First-principles data

Crystal & Symmetry & Case & observed & Functional & Remark & Result \\
\hline
Mg1 Pt1 Si1 & P4/nmm & using the MgNiSi cell parameters & - & OFR2 & - & density of electronic states g(E) within roughly 0.2 eV on either side of the Fermi level 0.361 states/eV per atom \\
TiPdSn & P63/mmc & - & - & SCAN+rVV10 & - & density of electronic states g(E) within roughly 0.2 eV on either side of the Fermi level 0.805 states/eV per atom \\
Sn1 Ti3 & I4/mmm & - & - & WC & - & density of electronic states g(E) within roughly 0.2 eV on either side of the Fermi level 1.167 states/eV per atom; mean Fermi velocity ⟨v$_{F}$⟩ 2.209 10⁵ m/s \\
Mo1 Pd1 Ti1 Zr1 & P4mm & - & - & optB88-vdW & - & density of electronic states g(E) within roughly 0.2 eV on either side of the Fermi level 0.665 states/eV per atom; mean Fermi velocity ⟨v$_{F}$⟩ 3.396 10⁵ m/s \\
Co1 Ga1 Ge1 & P4/nmm & (001) biaxial strain, ε = -1.2% & - & PBEsol & - & density of electronic states g(E) within roughly 0.2 eV on either side of the Fermi level 0.435 states/eV per atom; spin polarization near the Fermi level 25.71 %; largest on-site spin moment 0.450 μB; magneto-crystalline anisotropy energy per atom (positive values indicate an easy axis) 0.016 meV atom⁻¹; uniaxial magnetocrystalline anisotropy constant K$_{u}$ (positive for easy axis) 0.184 MJ/m³; element-resolved orbital moment for the most magnetic element 0.025 μB \\
Ag1 P2 Sr2 Zn1 & P-6m2 & - & - & r²SCAN & - & density of electronic states g(E) within roughly 0.2 eV on either side of the Fermi level 0.507 states/eV per atom; directionally averaged bare plasma frequency 3.069 eV; ħω_p,ab 3.649 eV; c-axis Drude plasma frequency 1.279 eV; (ρλ)_avg over directions 21.99 10⁻¹⁶ Ω m²; basal-plane ρλ 16.13 10⁻¹⁶ Ω m² \\
B1 C1 Rh1 Y1 & P4/nmm & - & - & r²SCAN & - & density of electronic states g(E) within roughly 0.2 eV on either side of the Fermi level 0.379 states/eV per atom \\
aluminum & Fm-3m & - & plasma energy = 12.5 eV (298 K, intraband Drude strength, optical), product of resistivity and mean free path = 7.6 10⁻¹⁶ Ω m² (single crystal, by Fuchs' model, residual resistivity against thickness) & OFR2 & - & density of electronic states g(E) within roughly 0.2 eV on either side of the Fermi level 0.374 states/eV per atom; mean Fermi velocity ⟨v$_{F}$⟩ 14.67 10⁵ m/s; directionally averaged bare plasma frequency 12.22 eV; (ρλ)_avg over directions 5.151 10⁻¹⁶ Ω m² \\
Ge3 Ti2 Zn1 & Amm2 & (100) biaxial strain, ε = -1% & - & LDA & - & density of electronic states g(E) within roughly 0.2 eV on either side of the Fermi level 0.516 states/eV per atom \\
Cu1 Hf4 Zn1 & P4/mmm & - & - & r²SCAN & - & density of electronic states g(E) within roughly 0.2 eV on either side of the Fermi level 0.581 states/eV per atom \\
Hg1 Se1 Sn4 Te4 & I4mm & sheared by +4.5% between the [110] and [001] axes & - & BEEF-vdW & - & density of electronic states g(E) within roughly 0.2 eV on either side of the Fermi level 0.291 states/eV per atom \\
Co2 Si2 Ta1 Ti1 & Amm2 & - & - & r²SCAN & - & density of electronic states g(E) within roughly 0.2 eV on either side of the Fermi level 0.649 states/eV per atom \\
Mo4 Ti5 & P-3m1 & (10-10) biaxial strain, ε = +2.4% & - & r2SCAN+SOC & - & density of electronic states g(E) within roughly 0.2 eV on either side of the Fermi level 1.170 states/eV per atom \\
Ru2ZnP & P4/mmm & - & - & HISS & - & density of electronic states g(E) within roughly 0.2 eV on either side of the Fermi level 0.226 states/eV per atom; mean Fermi velocity ⟨v$_{F}$⟩ 8.124 10⁵ m/s \\
Pd3 Y2 Zn1 & R-3m & - & - & rVV10 & - & density of electronic states g(E) within roughly 0.2 eV on either side of the Fermi level 0.529 states/eV per atom \\
Ag1 As1 Cu2 Se4 & P-42m & - & - & MS-B86bl & doubtful: it relaxed to a cell whose proportions differ from the given one's by over 8% & density of electronic states g(E) within roughly 0.2 eV on either side of the Fermi level 0.546 states/eV per atom \\
Ti2 Tl3 & Fdd2 & sheared by +1.2% between the [001] and [010] axes & - & PBEsol & - & density of electronic states g(E) within roughly 0.2 eV on either side of the Fermi level 0.716 states/eV per atom; elastic strain energy 0.343 meV atom⁻¹; shearing stress (τ) 0.435 GPa \\
Al1 Au1 In1 Sc1 & Pmmm & using the ScInGaAl cell parameters & - & LDA & - & density of electronic states g(E) within roughly 0.2 eV on either side of the Fermi level 0.453 states/eV per atom \\
Fe3 Mn1 Ta2 & R-3m & - & - & PBEsol & doubtful & density of electronic states g(E) within roughly 0.2 eV on either side of the Fermi level 1.149 states/eV per atom; spin polarization near the Fermi level -13.44 %; arithmetic mean of the Voigt and Reuss shear moduli 118.0 GPa; VRH Young's modulus 303.2 GPa; second-order elastic constant C$_{11}$ 424.1 GPa; second-order elastic constant C$_{12}$ 185.3 GPa \\
Zr6AlSn & P4/mmm & - & - & LDA & - & density of electronic states g(E) within roughly 0.2 eV on either side of the Fermi level 0.926 states/eV per atom \\
Au1 Ge1 P2(110) slab & I-42d & d$_{slab}$ = 5.9 Å & - & r²SCAN & - & density of electronic states g(E) within roughly 0.2 eV on either side of the Fermi level 0.598 states/eV per atom \\
Ga2 Y1 Zn2 & I4/mmm & - & - & vdW-DF3-opt2 & - & density of electronic states g(E) within roughly 0.2 eV on either side of the Fermi level 0.245 states/eV per atom \\
IrCo & P-3m1 & - & - & PBEsol & - & density of electronic states g(E) within roughly 0.2 eV on either side of the Fermi level 0.976 states/eV per atom; mean Fermi velocity ⟨v$_{F}$⟩ 3.841 10⁵ m/s; spin polarization near the Fermi level 0.64 %; largest on-site spin moment 1.630 μB \\
Pd7 Tl1 & Fm-3m & - & - & HSE06 & - & density of electronic states g(E) within roughly 0.2 eV on either side of the Fermi level 1.012 states/eV per atom \\